Calculated properties

Crystal  Space group  System  Functional  Remark  Result  expt.
Pt2Mo-type VNi2  Immm  -  HSE12  -  mean density of states in a window of roughly ±0.2 eV centred on E_F 0.539 states/eV per atom; Fermi velocity averaged over the Fermi surface 5.549 10⁵ m/s  -
Mn₆Ge₂P  P6̄2m, no. 189  -  HSEsol  -  mean density of states in a window of roughly ±0.2 eV centred on E_F 0.394 states/eV per atom; spin polarization near the Fermi level -8.06 %; largest atomic spin magnetic moment 3.649 μ_B  -
Fe₃GaN  Cmcm, no. 63  +0.5% biaxial strain in the (001) plane  PBEsol  -  mean density of states in a window of roughly ±0.2 eV centred on E_F 0.841 states/eV per atom; spin polarization near the Fermi level -54.54 %; largest atomic spin magnetic moment 1.811 μ_B; E(ε) − E(0) 0.534 meV/atom; direction-averaged in-plane stress σ_ip (positive for tension) 1.554 GPa  -
TaPt2SSe5  P3m1  at 2 GPa  HSE06+D3(BJ)  -  mean density of states in a window of roughly ±0.2 eV centred on E_F 0.234 states/eV per atom  -
ThFe₂Si₂  I4/mmm, no. 139  -1.2% uniaxial strain along [100]  r2SCAN  -  mean density of states in a window of roughly ±0.2 eV centred on E_F 0.601 states/eV per atom; E(ε) − E(0) 1.539 meV/atom; uniaxial stress (tension positive) -2.637 GPa  -
Au2Cu  Immm  on the lattice of Au2Ag  r2SCAN  -  mean density of states in a window of roughly ±0.2 eV centred on E_F 0.289 states/eV per atom; Fermi velocity averaged over the Fermi surface 11.03 10⁵ m/s  -
D019 Fe3Ga  P63/mmc  +1.6% uniaxial strain along [0001]  HISS  -  mean density of states in a window of roughly ±0.2 eV centred on E_F 0.401 states/eV per atom; spin polarization near the Fermi level -31.38 %; largest atomic spin magnetic moment 3.145 μ_B  unstrained Fe3Ga (Fm-3m): ordered moment 1.7 μB (for Fe)
YbZnSn (101̄0)  P6₃mc, no. 186  8.0 Å film  r2SCAN  doubtful  mean density of states in a window of roughly ±0.2 eV centred on E_F 2.124 states/eV per atom  -
Cr₃Au₅  Cmmm, no. 65  +3% biaxial strain in the (001) plane  r2SCAN  not the ground state  mean density of states in a window of roughly ±0.2 eV centred on E_F 0.476 states/eV per atom; spin polarization near the Fermi level 33.57 %; largest atomic spin magnetic moment 3.947 μ_B  -
GePb₂C₂Sn  I4̄m2, no. 119  -  LDA (VWN)  -  mean density of states in a window of roughly ±0.2 eV centred on E_F 0.425 states/eV per atom  -
hexagonal HfB₂ (112̄0)  -  9.4 Å film  PBEsol  -  mean density of states in a window of roughly ±0.2 eV centred on E_F 0.475 states/eV per atom  -
TiAl  Fd3̄m, no. 227  -  PBEsol  -  mean density of states in a window of roughly ±0.2 eV centred on E_F 1.080 states/eV per atom; Fermi velocity averaged over the Fermi surface 2.936 10⁵ m/s; spin polarization near the Fermi level -19.28 %; largest atomic spin magnetic moment 0.883 μ_B  -
BaMgZn  P4/nmm  on the lattice of BaMgAu  HSEsol  doubtful: the average over energy may be far from the value at the Fermi level itself, and can even change the other way  mean density of states in a window of roughly ±0.2 eV centred on E_F 0.559 states/eV per atom  -
CuAuSn  I4/mmm, no. 139  +1% biaxial strain in the (001) plane  HSE12s  -  mean density of states in a window of roughly ±0.2 eV centred on E_F 0.253 states/eV per atom; E(ε) − E(0) 1.678 meV/atom; direction-averaged in-plane stress σ_ip (positive for tension) 1.510 GPa  -
GaIn₃As₄  P2/m, no. 10  at 3 GPa  HSE06  -  mean density of states in a window of roughly ±0.2 eV centred on E_F 0.269 states/eV per atom  -
CrPt₃  I4/mmm, no. 139  on the lattice of CrAu3  PBEsol  -  mean density of states in a window of roughly ±0.2 eV centred on E_F 1.573 states/eV per atom; spin polarization near the Fermi level 49.70 %; largest atomic spin magnetic moment 2.861 μ_B  unstrained CrPt3 (Pm-3m): ordered moment 2.22 μB (for Cr, 300 K, ordered alloy)
MgZrSb  I4/mmm  (001) surface, 22.1 Å film  r2SCAN  -  mean density of states in a window of roughly ±0.2 eV centred on E_F 0.495 states/eV per atom  -
BaSi  Pnma  (010) surface, 10.2 Å film  vdW-DF-cx  -  mean density of states in a window of roughly ±0.2 eV centred on E_F 0.878 states/eV per atom  -
TiP  Fm3̄m, no. 225  on the lattice of AlP  TASK  -  mean density of states in a window of roughly ±0.2 eV centred on E_F 0.659 states/eV per atom; Fermi velocity averaged over the Fermi surface 5.445 10⁵ m/s  -
Ta₂SnS₄Se₂  P3m1, no. 156  -  r2SCAN+rVV10  -  mean density of states in a window of roughly ±0.2 eV centred on E_F 0.647 states/eV per atom  -
Fe3Co4Si  I4/mmm  -  r2SCAN  -  mean density of states in a window of roughly ±0.2 eV centred on E_F 0.285 states/eV per atom; spin polarization near the Fermi level 4.75 %; G_H 122.2 GPa; Young's modulus (Voigt–Reuss–Hill average) 306.8 GPa; elastic modulus C11 393.7 GPa; elastic modulus C12 81.53 GPa  -
TiRhAg₂  I4/mmm, no. 139  at 4.5 GPa  PBEsol+SOC  -  mean density of states in a window of roughly ±0.2 eV centred on E_F 0.412 states/eV per atom; Fermi velocity averaged over the Fermi surface 4.073 10⁵ m/s  -
TaIr2Cu  P4/mmm  on the lattice of TaCo2Cu  HSE06  -  mean density of states in a window of roughly ±0.2 eV centred on E_F 0.108 states/eV per atom  -
CrCo  P4/mmm  -  HSE06  -  mean density of states in a window of roughly ±0.2 eV centred on E_F 0.380 states/eV per atom; Fermi velocity averaged over the Fermi surface 7.903 10⁵ m/s  -